formula, space group, system, functional, remark, result, observed
Ni2Al3, "I4/mmm, tetragonal", -, rev-vdW-DF2, -, average DOS within approximately ±0.2 eV of the Fermi level 0.273 states/eV per atom, -
Ni2Zn3Ge, Fd-3m, "(110) surface, ending in half a plane of NiZn2 over Ge", r2SCAN, -, electron work function 4.57 eV, -
Co2Ni2Pt7, "P-1, triclinic", -, r2SCAN, -, electric field gradient asymmetry η at the cobalt nucleus 1; abs(CQ) for Co 30.5 MHz; highest nuclear quadrupole resonance frequency of cobalt 5.83 MHz; EFG Vzz (Ni) 2.90 ×10²¹ V/m²; electric field gradient asymmetry η at the nickel nucleus 0.37, -
K2CuBi, "Cmcm, orthorhombic", -, PET-MAD-S 1.6 (machine-learned potential), -, lowest q = 0 optical phonon frequency ν_opt (minus sign if imaginary) 12.55 cm-1, -
Ba2SrIrO6, "C2/m, monoclinic", "(20-1) facet, outermost layer half a plane of Sr, subsurface BaO2", r2SCAN, -, μ_loc (topmost Ir atoms) 1.09 μ_B, -
Sr8Mn2FeN8, "C2/m, monoclinic", -, r2SCAN, -, formation enthalpy -0.85 eV atom⁻¹, -
selenium(IV) oxide, "Fm-3m, cubic", -, HSE06+D3(BJ), doubtful: it includes the strain energy of another functional's geometry, E − E(P1) 813.2 meV/atom, -
LaFeIn5, P4/mmm, -, r2SCAN, -, largest on-site spin moment (sphere-integrated) 2.71 μ_B, -
Ca2AsI(10-14)/cubic GaN(100), -, -, r2SCAN+rVV10, -, interfacial work of separation 1.90 J/m²; d_min (film–substrate) 2.27 Å; interface dipole potential step ΔV 0.509 eV, -
kesterite Ag2ZnSiSe4, -, "silver vacancy, site 2c at 0 0.5 0.25, in the growth that favours it most", r2SCAN with HSE06 band edges, -, defect formation energy at mid-gap -0.04 eV, -
YCu6Ga6, "Immm, orthorhombic", -, r2SCAN, -, formation enthalpy -0.30 eV atom⁻¹, -
Sc2Rh5Sn, "Pbam, orthorhombic", -, r2SCAN, -, D(EF) with spin-orbit interaction 0.70 per eV per atom, -
GaAl5PAs5, "P3m1, trigonal", "+2.4% biaxial strain in the (0001) plane, other dimensions held", r2SCAN, -, "lowest q = 0 optical phonon frequency ν_opt (minus sign if imaginary) 45.72 cm-1; mean electronic dielectric constant ε∞ 8.717; n_avg (long-wavelength limit, mean over directions) 2.953", -
Zr3RhPd2Al3, "P-62m, hexagonal", "(11-21) facet, outermost layer 2 Pd, subsurface 2 Zr", r2SCAN, -, electron work function 4.10 eV, -
Fe2AuAl3, "P4/mmm, tetragonal", -, r2SCAN, -, orbital-resolved DOS at EF for Fe 3d (eV⁻¹ per Fe atom) 1.01; orbital-resolved DOS at EF for Au 5d (eV⁻¹ per Au atom) 0.066; orbital-resolved DOS at EF for Al 3p (eV⁻¹ per Al atom) 0.15, -
VCo3Be2, "Pmma, orthorhombic", -, r2SCAN, -, bulk modulus 195 GPa, -
LaIn2AlS6, C2/c, -, r2SCAN+rVV10, -, number of 5d electrons per lanthanum atom in filled states 1.6; number of 4f electrons per lanthanum atom in filled states 0.2; centroid of the occupied La 4f PDOS (E_VBM = 0) -1.52 eV; number of 5s electrons per indium atom in filled states 0.9; centroid of the occupied In 5s PDOS (E_VBM = 0) -6.29 eV; number of 5p electrons per indium atom in filled states 1.5, -
AgCuCdSiTe4, I-4, electrons, r2SCAN+SOC, "The undoped crystal's own electrons and holes change the coefficient by 10 μV/K or more up to 10¹⁸ per cm³ at 900 K, and the second set's often at heavier doping and lower temperature too. Those values hang on the gap, and on giving electrons and holes the same relaxation time. r2SCAN usually makes a gap too narrow. HSE06 gives these bands a gap of 0.96 eV", maximum power factor divided by relaxation time at room temperature with a Seebeck coefficient magnitude of at least 100 μV/K 4.3 ×10¹⁰ W/(m K² s), -
Bi2MgPtO6, "P2_1/c, monoclinic", mobile holes (h⁺), r2SCAN+SOC, -, Seebeck coefficient at 600 K and a carrier concentration of 1e+18 cm⁻³ 765 μV K⁻¹; Seebeck coefficient at 600 K and a carrier concentration of 1e+19 cm⁻³ 566 μV K⁻¹; Seebeck coefficient at 600 K and a carrier concentration of 1e+20 cm⁻³ 369 μV K⁻¹; Seebeck coefficient at 600 K and a carrier concentration of 1e+21 cm⁻³ 181 μV K⁻¹, -
C10H8CdCl2I2N2, "P2_1/c, monoclinic", -, r2SCAN+rVV10, -, stiffness coefficient c46 -6.0 GPa, -
CrMnB3, Cmcm, -, r2SCAN, -, bulk modulus 233 GPa, -
Ba2CuAl, R3m, -, r2SCAN+rVV10, -, 450 nm reflectance 46 %; 550 nm reflectance 63 %; 633 nm reflectance 65 %; 650 nm reflectance 65 %, -
amorphous Si17Ge16Te67, -, -, r2SCAN with HSE06's shift, a learned potential made the glass, refractive index at a wavelength of 1550 nm 3.582, -
SiSe2, I-42d, -, r2SCAN+rVV10, -, electron band mass 0.60 m_0, -
Sc2NiGe, P21/m, -, r2SCAN, -, average QTAIM atomic volume of Sc 11.7 Å³; average QTAIM atomic volume of Ni 21.6 Å³; average QTAIM atomic volume of Ge 26.3 Å³, -
Nb3Se2, "I4/mmm, tetragonal", "two-dimensional crystal, 3 layers", r2SCAN+D3(BJ), doubtful, energy of cleavage 0.65 J/m², -
AgScHfS4, "Imma, orthorhombic", electrons as charge carriers, HSE06+SOC, -, maximum power factor divided by relaxation time at room temperature with a Seebeck coefficient magnitude of at least 100 μV/K 3.5 ×10¹⁰ W/(m K² s); maximum power factor divided by relaxation time at 600 K with a Seebeck coefficient magnitude of at least 100 μV/K 25 ×10¹⁰ W/(m K² s), -
SmRh(110)/Ca3BiN(110), -, -, r2SCAN+rVV10, -, d_min (film–substrate) 2.94 Å, -
C6H4F8N2O6, "P-1, triclinic", at 1 GPa, r2SCAN+D3(BJ), -, volume 9.8 Å^3/atom, "C6H4F8N2O6 (P-1) at ambient pressure: volume 11.69 Å³/atom (293 K, diffraction)"
La4Al, "I4/m, tetragonal", -, r2SCAN, -, number of 5d electrons per lanthanum atom in filled states 2.3; mean energy of the filled lanthanum 5d states measured from the Fermi level -1.09 eV; number of 4f electrons per lanthanum atom in filled states 0.1; mean energy of the filled lanthanum 4f states measured from the Fermi level -0.73 eV; number of 3p electrons per aluminum atom in filled states 2.0; mean energy of the filled aluminum 3p states measured from the Fermi level -1.38 eV, -
CuAl5Te8, "C2, monoclinic", -, r2SCAN+rVV10 shifted to the HSE06 gap, -, "computed offset of the absorption onset above the band gap 0.58 eV; direct-transition absorption onset at α = 10 × 10⁴ cm⁻¹ 2.92 eV; optical absorption coefficient for vertical transitions at a wavelength of 589 nm 0.67 per μm; ideal solar cell efficiency η (thickness L = 0.5 μm, direct absorption) 14.4 %", -
Ga3Se2S, "P3m1, trigonal", -1.5% biaxial strain in the (0001) plane, TASK, -, electron band mass 0.61 m_0, -